Calculated properties

## GaCl2I (space group #12), pressurized to 6 GPa
DFT (LDA) results
volume: 24.0 Å³ per atom

## ZnNiCrO(PO4)2 (space group Pnma)
r2SCAN+U results
volume: 11.2 Å³ per atom

## CoPt2 (space group #71)
DFT-r2SCAN results
volume: 14.1 Å³ per atom

## Cu2CrSiSe4 (space group #31), biaxially strained by +2.4% in the (100) plane
PET-OMat-S (machine-learned potential) results
volume: 22.5 Å³ per atom

## BaY2O2 (space group #139)
DFT-r2SCAN results
volume: 29.2 Å³ per atom

## fcc Ar (space group Fm-3m), at 4 GPa
DFT (LDA) results
volume: 23.6 Å³ per atom

## Sn4SeS3 (space group Cm), Cm order with 40% unlike pairs
rev-vdW-DF2 results
volume: 24.9 Å³ per atom

## KTlCdBr6 (space group #149)
r2SCAN+rVV10 results
volume: 33.8 Å³ per atom

## Rb2NaCu2F7 (space group #139)
DFT-r2SCAN results
volume: 14.6 Å³ per atom

## GaAl3AsSb3 (space group P3m1)
revM06 results
volume: 27.2 Å³ per atom

## NaLiO2 (space group #65)
DFT-r2SCAN results
volume: 12.3 Å³ per atom

## C14 Laves phase YbMg2
DFT-r2SCAN results
volume: 26.8 Å³ per atom
experiment: volume 28.33 Å³/atom (diffraction)

## La11Cu4Zn9 (space group #65)
DFT-r2SCAN results
volume: 24.4 Å³ per atom

## MgCdZn2Se2S2 (space group #8)
DFT-r2SCAN results
volume: 23.4 Å³ per atom

## AlSiAs (space group R3m)
DFT-r2SCAN results
volume: 22.1 Å³ per atom

## BaLuP2O8 (space group P-3m1), +2% biaxial strain in the (0001) plane
HSE03+SOC results
volume: 16.2 Å³ per atom

## SrMg8Al4 (space group #139)
DFT-r2SCAN results
volume: 21.9 Å³ per atom

## Pb4SSe2Te (space group #10)
BEEF-vdW results
volume: 31.6 Å³ per atom

## In4GaSb5 (space group #44)
DFT (LDA) results
volume: 32.5 Å³ per atom

## Sn0.762Nb0.238Se2 (space group #164), substitutionally disordered alloy
r2SCAN+rVV10 results
volume: 26.0 Å³ per atom

## Sr3MoTe5 (space group #193)
DFT-r2SCAN results
volume: 31.3 Å³ per atom

## Bi4CoAl7O18 (space group P2)
r2SCAN+U results
volume: 11.9 Å³ per atom

## Ta4N3 (space group #139)
DFT-r2SCAN results
volume: 11.8 Å³ per atom

## Zr6C (space group #162)
HISS results
volume: 21.3 Å³ per atom